When Hg substituting for Ga (site 2 of 3) in Ca2Ir3ZnGa4 in P-4m2 (1 in 16) is calculated with HSE06, the substitution energy is 1.80 eV.
We ran r²SCAN+rVV10 on monoclinic Ag1 Ba3 O1 in C2/m and found that its mean Bader basin volume (Ba) is 36.9 Å³, its mean Bader basin volume (Ag) is 57.0 Å³ and its mean Bader basin volume (O) is 20.1 Å³.
When D022 TaAl3 is calculated with r²SCAN, the lattice constant a is 3.836 Å, the lattice constant c is 8.505 Å, the density is 6.951 g/cm³, the mean distance to the nearest neighbour is 2.712 Å and the mean distance from Ta to its 12 nearest neighbours is 2.813 Å. When it is measured, a = 3.839, c = 8.535 Å (D022) and the density is 7.02 g/cm³ (given as specific gravity).
We ran PBEsol on Sc3AlN4 in Pm-3m (at 15 GPa) and found that its computed smallest direct gap is 0.160 eV.
We ran r²SCAN+rVV10 on monoclinic S2 Se1 Sn4 Te1 in P2/m and found that its elastic constant (C44) is 48.9 GPa, its elastic constant (C55) is 49.3 GPa, its elastic constant (C66) is 34.0 GPa, its elastic constant (C15) is -22.8 GPa, its elastic constant (C25) is 20.9 GPa and its elastic constant (C35) is 0.5 GPa.
When a Tb-for-Sr substitution in double perovskite Sr2ZnMoO6 in I4/m is calculated with HSE06 (remark: further charges may be stable; 4f levels left out), the transition level above valence band (+1/0) is 3.06 eV and the transition level below conduction band (+1/0) is 0.58 eV.
We ran r²SCAN on the Ta 4f core level of LaTaO4 in Cmc21 (reference: tantalum, in space group 229) and found that its binding energy from the valence band top is 23.31 eV, its binding energy shift is 1.71 eV, its initial state part of the shift is -0.15 eV and its screening part of the shift is 1.86 eV.
When a Si-for-As substitution in orthorhombic As2 O5 in P212121 (4a site (0.12, 0.03, 0.28), in equilibrium with the host's decomposition products) is calculated with r²SCAN with HSE06 band edges (remark: further charges may be stable), the formation energy with Fermi level at valence band top (charge +1) is 2.94 eV, the formation energy with Fermi level at valence band top (charge 0) is 2.15 eV and the formation energy with Fermi level at valence band top (charge -1) is 3.44 eV.
We ran BLYP on B1 CdO (-1.2% equibiaxial strain in (001)) and found that its volume is 14.0 Å³/atom. As measured, unstrained CdO (Fm-3m) has a volume of 12.94 Å³/atom (diffraction).
We ran r²SCAN on monoclinic Fe2 Ni1 in C2/m and found that its formation energy is -0.03 eV/atom.
When trigonal Cr1 Hf1 Mn1 O6 in P312 (constrained to the TiMnCrO6 lattice) is calculated with PBEsol, the density of states within about 0.2 eV of the Fermi level is 0.451 states/eV per atom, the spin polarisation near the Fermi level is 100 % and the largest spin moment on one atom is 2.632 μB.
When a Li-for-Sr substitution in double perovskite Sr2CaWO6 in P21/c is calculated with r²SCAN with HSE06 band edges, the unpaired electrons (charge +1) is 0.00, the unpaired electrons (charge 0) is 1 and the unpaired electrons (charge -1) is 0.00.
We ran HSE06 on monoclinic Mg4 S3 Se3 Sn2 in Cm and found that its volume is 21.6 Å³/atom.
We ran PBEsol on orthorhombic ordered ScTe0.75Se0.25 in Cmmm (-2.4% [100] uniaxial strain) and found that its volume is 23.0 Å³/atom.
We ran PET-OMAD-S (machine-learned potential) on rhombohedral ordered SnSe0.5Te0.5 in R-3m and found that its volume is 28.5 Å³/atom.
When tetragonal ordered Cd0.5Zn0.5Se in I-42d is calculated with HSE06, the computed least direct gap is 1.86 eV and the computed band gap with spin-orbit coupling is 1.73 eV. As measured, Cd0.5Zn0.5Se (alloy, F-43m) has a band gap of 2.1 eV (experimental value quoted from Adachi's 2009 compilation).
When tetragonal Ag2 Pb1 S1 Se1 in I4cm is calculated with r²SCAN+rVV10, the formation energy is -0.29 eV/atom.
When rhombohedral Co3 Pd4 Sc3 Sn4 Zr1 in R3m is calculated with PBEsol, the density is 8.47 g/cm³, the energy above competing phases is 86 meV/atom and the states at Fermi level is 0.55 per eV per atom.
When KCoO2 in P4/nmm (at 600 K) is calculated with r²SCAN+U, the lattice thermal conductivity (a) is 4.8 W/(m K), the lattice thermal conductivity (b) is 4.8 W/(m K) and the lattice thermal conductivity (c) is 2.6 W/(m K).
When hole carriers in trigonal O2 Se1 Sr2 Te1 Zn2 in P3m1 is calculated with r²SCAN with spin–orbit coupling, the highest power factor over relaxation time (300 K) is 4.3 ×10¹⁰ W/(m K² s), the highest power factor over relaxation time (600 K) is 7.4 ×10¹⁰ W/(m K² s) and the highest power factor over relaxation time (900 K) is 10 ×10¹⁰ W/(m K² s).
When AlInAs2 (100) (P-4m2) [zincblende (110)] deposited on Rh2S3 (100) (Pbcn) is calculated with r²SCAN+rVV10 with HSE06 band edges, the valence offset (film less substrate) is -0.06 eV and the conduction offset (film less substrate) is 0.19 eV.
When trigonal Br6 Ca1 K1 Tm1 in P-31c is calculated with r²SCAN+rVV10 shifted to the HSE06 gap, the refractive index at 589 nm (across c) is 1.77 and the refractive index at 589 nm (along c) is 1.76.
When Si27.6La6Ta3.7O40.7N21.9 glass is calculated with HSE06 (remark: a learned potential made the glass), the computed gap with tail states is 4.195 eV.
We ran r²SCAN+rVV10 on Sn (100) (I41/amd)/V2C (010) (Pbcn) and found that its work of separation is 2.59 J/m², its shortest distance across is 2.37 Å and its contact potential is 0.494 eV.
We ran r²SCAN on tetragonal Ge1 Zr3 in P42/n and found that its shear modulus is 57.0 GPa, its Young's modulus is 147 GPa, its Poisson ratio is 0.29, its density is 6.81 g/cm³, its hydrostatic bulk modulus is 116 GPa and its universal anisotropy index is 0.08.
When Rh2I5Br in Cm is calculated with optPBE-vdW, the volume is 33.4 Å³/atom.
When YCuW2O8 in P-1 is calculated with r²SCAN, the electron mass (at 37° from the normal to the ac plane) is 1.1 m_e, the electron mass (at 20° from c) is 1.5 m_e and the electron mass (at 7° from the normal to the bc plane) is 6.3 m_e.
We ran r²SCAN+D3(BJ) on monoclinic Br4 Mg1 Pb1 in P2/m and found that its lattice constant a is 6.286 Å, its lattice constant b is 4.030 Å, its lattice constant c is 7.356 Å, its density is 4.916 g/cm³, its mean distance to the nearest neighbour is 2.758 Å and its mean distance from Mg to its 6 nearest neighbours is 2.713 Å.
We ran HSE06 on an Y self-interstitial in cubic O6 Sc3 Y1 in Ia-3 and found that its transition level above valence band (+3/+2) is 4.40 eV, its transition level below conduction band (+3/+2) is 1.03 eV, its transition level above valence band (+2/+1) is 4.52 eV, its transition level below conduction band (+2/+1) is 0.91 eV, its transition level above valence band (+1/0) is 5.21 eV and its transition level below conduction band (+1/0) is 0.22 eV.
We ran PBEsol on monoclinic Np1 Si2 in C2/c and found that its shortest distance from Np to its first shell of neighbours is 2.963 Å and its longest distance from Np to its first shell of neighbours is 3.055 Å.
When CaNdAlO4 in P4/nmm is calculated with HSE06 (remark: 4f levels left out), the computed band gap is 4.46 eV.
When the (11-20) surface of GaAl2B2As5 in R3m (3.8 Å film) is calculated with r²SCAN, the surface electron affinity is 4.23 eV.